When Cu$_3$TaTe$_2$Se$_2$ in Cmm2 (300 K) is calculated with r2SCAN+rVV10, the lattice thermal conductivity along the a axis is 5.0 W/(m K), the κ$_L$ along b is 4.8 W/(m K) and the κ$_{lat}$ (c axis) is 4.7 W/(m K).
When breathing pyrochlore CuGaCr$_4$S$_8$ (600 K) is calculated with r²SCAN, the phonon thermal conductivity is 7.5 W/(m K), the lattice thermal conductivity κ$_{pure}$ of isotopically pure material is 7.5 W/(m K), the lattice thermal conductivity κ$_L$ for 100 nm grains is 3.9 W/(m K), the thermal diffusivity due to phonons is 3.3 mm²/s, the constant-volume heat capacity is 2.28 MJ/(m³ K) and the anharmonic phonon line width in % of frequency (heat-capacity-weighted average) is 1.7.
We ran r2SCAN+rVV10 on YMgScSe4 in Imma (at 300 K) and found that its phonon thermal conductivity is 5.7 W/(m K), its lattice thermal conductivity κ$_{pure}$ of isotopically pure material is 5.7 W/(m K), its lattice thermal conductivity κ$_L$ for 100 nm grains is 3.0 W/(m K), its thermal diffusivity due to phonons is 3.8 mm²/s, its constant-volume heat capacity is 1.49 MJ/(m³ K) and its anharmonic phonon line width in % of frequency (heat-capacity-weighted average) is 1.2.
We ran r2SCAN+rVV10 on In2CrTe4 in P-3m1 (at 300 K) (remark: metallic, and in good metals electrons carry most of the heat; the lattice part leaves out scattering by electrons, so may be too high) and found that its lattice thermal conductivity along the a axis is 4.5 W/(m K), its κ$_L$ along b is 4.5 W/(m K) and its κ$_{lat}$ (c axis) is 0.89 W/(m K).
When calcite-type indium orthoborate in R$\bar{3}$c (600 K) is calculated with r²SCAN, the lattice thermal conductivity along the a axis is 7.8 W/(m K), the κ$_L$ along b is 7.8 W/(m K) and the κ$_{lat}$ (c axis) is 7.6 W/(m K).
We ran r2SCAN+rVV10 on NaLuCl$_4$ in Pbcn (300 K) and found that its lattice thermal conductivity along the a axis is 0.70 W/(m K), its κ$_L$ along b is 0.58 W/(m K) and its κ$_{lat}$ (c axis) is 0.97 W/(m K).
We ran r2SCAN+rVV10 on Rb$_4$La$_3$YS$_8$ in R$\bar{3}$m (600 K) and found that its lattice thermal conductivity along the a axis is 1.5 W/(m K), its κ$_L$ along b is 1.5 W/(m K) and its κ$_{lat}$ (c axis) is 1.2 W/(m K).
We ran r2SCAN+rVV10 on AuAlSe$_2$ in Ibam (300 K) and found that its phonon thermal conductivity is 3.8 W/(m K), its lattice thermal conductivity κ$_{pure}$ of isotopically pure material is 3.9 W/(m K), its lattice thermal conductivity κ$_L$ for 100 nm grains is 2.6 W/(m K), its thermal diffusivity due to phonons is 2.4 mm²/s, its constant-volume heat capacity is 1.59 MJ/(m³ K) and its anharmonic phonon line width in % of frequency (heat-capacity-weighted average) is 1.9.
We ran r²SCAN on SmMoO$_4$F in P2$_1$/c (600 K) and found that its lattice thermal conductivity along the a axis is 1.2 W/(m K), its κ$_L$ along b is 1.1 W/(m K) and its κ$_{lat}$ (c axis) is 1.4 W/(m K).
We ran r²SCAN on Nb$_2$AlC MAX phase (600 K) (remark: metallic, and in good metals electrons carry most of the heat; by r2SCAN, their part is 45 W/(m K) at 300 K; the lattice part leaves out scattering by electrons, so may be too high) and found that its phonon thermal conductivity is 18 W/(m K), its lattice thermal conductivity κ$_{pure}$ of isotopically pure material is 18 W/(m K), its lattice thermal conductivity κ$_L$ for 100 nm grains is 13 W/(m K), its thermal diffusivity due to phonons is 6.6 mm²/s, its constant-volume heat capacity is 2.68 MJ/(m³ K) and its anharmonic phonon line width in % of frequency (heat-capacity-weighted average) is 0.67.
We ran r²SCAN on Li$_2$TaNbO$_4$ in P$\bar{6}$m2 (600 K) and found that its phonon thermal conductivity is 8.5 W/(m K), its lattice thermal conductivity κ$_{pure}$ of isotopically pure material is 8.5 W/(m K), its lattice thermal conductivity κ$_L$ for 100 nm grains is 7.4 W/(m K), its thermal diffusivity due to phonons is 2.1 mm²/s, its constant-volume heat capacity is 4.04 MJ/(m³ K) and its anharmonic phonon line width in % of frequency (heat-capacity-weighted average) is 4.9.
When BaAu$_2$SnS$_4$ in I222 (300 K) is calculated with r2SCAN+rVV10, the phonon thermal conductivity is 1.2 W/(m K), the lattice thermal conductivity κ$_{pure}$ of isotopically pure material is 1.2 W/(m K), the lattice thermal conductivity κ$_L$ for 100 nm grains is 0.93 W/(m K), the thermal diffusivity due to phonons is 0.82 mm²/s, the constant-volume heat capacity is 1.48 MJ/(m³ K) and the anharmonic phonon line width in % of frequency (heat-capacity-weighted average) is 3.0.
We ran r²SCAN on SrGa$_2$B$_2$O$_7$ in Cmcm (300 K) and found that its κ$_L$ along b is 2.7 W/(m K) and its κ$_{lat}$ (c axis) is 2.8 W/(m K).
We ran r²SCAN on sodium cuprate(III) in C2/m (600 K) and found that its lattice thermal conductivity along the a axis is 2.7 W/(m K), its κ$_L$ along b is 18 W/(m K) and its κ$_{lat}$ (c axis) is 3.4 W/(m K).
We ran r2SCAN+rVV10 on In2Se3 in R-3c (at 300 K) and found that its lattice thermal conductivity along the a axis is 1.9 W/(m K), its κ$_L$ along b is 1.9 W/(m K) and its κ$_{lat}$ (c axis) is 2.4 W/(m K). In experiments on In2Se3 (α), the thermal conductivity is 1.05 W/(m K) (300 K). In experiments on In2Se3 (β, R-3m), the thermal conductivity is 4 W/(m K) (in the basal plane, 5 nm thick layer, micro-Raman with FEA).
We ran r²SCAN on La$_2$B$_4$O$_9$ in P$\bar{1}$ (600 K) and found that its lattice thermal conductivity along the a axis is 3.6 W/(m K), its κ$_L$ along b is 2.8 W/(m K) and its κ$_{lat}$ (c axis) is 3.0 W/(m K).
When K$_4$HgAs$_2$ in R$\bar{3}$m (300 K) is calculated with r2SCAN+rVV10, the phonon thermal conductivity is 1.2 W/(m K), the lattice thermal conductivity κ$_{pure}$ of isotopically pure material is 1.2 W/(m K), the lattice thermal conductivity κ$_L$ for 100 nm grains is 0.87 W/(m K), the thermal diffusivity due to phonons is 1.1 mm²/s, the constant-volume heat capacity is 1.09 MJ/(m³ K) and the anharmonic phonon line width in % of frequency (heat-capacity-weighted average) is 3.6.
When MnNiO₆Ti₂ in R3 (T = 300 K) is calculated with r2SCAN+U, the lattice thermal conductivity along the a axis is 9.2 W/(m K), the κ$_L$ along b is 9.2 W/(m K) and the κ$_{lat}$ (c axis) is 8.5 W/(m K).
We ran r2SCAN+rVV10 on rock-salt strontium telluride (600 K) and found that its phonon thermal conductivity is 4.9 W/(m K), its lattice thermal conductivity κ$_{pure}$ of isotopically pure material is 4.9 W/(m K), its lattice thermal conductivity κ$_L$ for 100 nm grains is 3.8 W/(m K), its thermal diffusivity due to phonons is 4.4 mm²/s, its constant-volume heat capacity is 1.11 MJ/(m³ K) and its anharmonic phonon line width in % of frequency (heat-capacity-weighted average) is 2.2.
When Ni$_5$O$_8$ in C2/m (300 K) is calculated with r2SCAN+U, the phonon thermal conductivity is 38 W/(m K), the lattice thermal conductivity κ$_{pure}$ of isotopically pure material is 39 W/(m K), the lattice thermal conductivity κ$_L$ for 100 nm grains is 17 W/(m K), the thermal diffusivity due to phonons is 12 mm²/s, the constant-volume heat capacity is 3.05 MJ/(m³ K) and the anharmonic phonon line width in % of frequency (heat-capacity-weighted average) is 0.58.
When Mg$_2$NiO$_3$ in C2/m (300 K) is calculated with r2SCAN+U, the lattice thermal conductivity along the a axis is 26 W/(m K), the κ$_L$ along b is 23 W/(m K) and the κ$_{lat}$ (c axis) is 25 W/(m K).
When SrGeS$_2$ in Pmc2$_1$ (300 K) is calculated with r²SCAN, the lattice thermal conductivity along the a axis is 2.9 W/(m K), the κ$_L$ along b is 2.1 W/(m K) and the κ$_{lat}$ (c axis) is 1.9 W/(m K).
When half-Heusler ZrIrSb (300 K) is calculated with r²SCAN, the phonon thermal conductivity is 20 W/(m K), the lattice thermal conductivity κ$_{pure}$ of isotopically pure material is 20 W/(m K), the lattice thermal conductivity κ$_L$ for 100 nm grains is 11 W/(m K), the thermal diffusivity due to phonons is 10 mm²/s, the constant-volume heat capacity is 1.86 MJ/(m³ K) and the anharmonic phonon line width in % of frequency (heat-capacity-weighted average) is 0.31. As measured, ZrIrSb (F-43m) has a thermal conductivity of 9.3 W/(m K) (polycrystal, 97% dense, 300 K, laser flash).
We ran r2SCAN+U on spinel ZnFeCrO$_4$ in Imma (600 K) and found that its phonon thermal conductivity is 12 W/(m K), its lattice thermal conductivity κ$_{pure}$ of isotopically pure material is 12 W/(m K), its lattice thermal conductivity κ$_L$ for 100 nm grains is 6.5 W/(m K), its thermal diffusivity due to phonons is 3.2 mm²/s, its constant-volume heat capacity is 3.64 MJ/(m³ K) and its anharmonic phonon line width in % of frequency (heat-capacity-weighted average) is 2.5.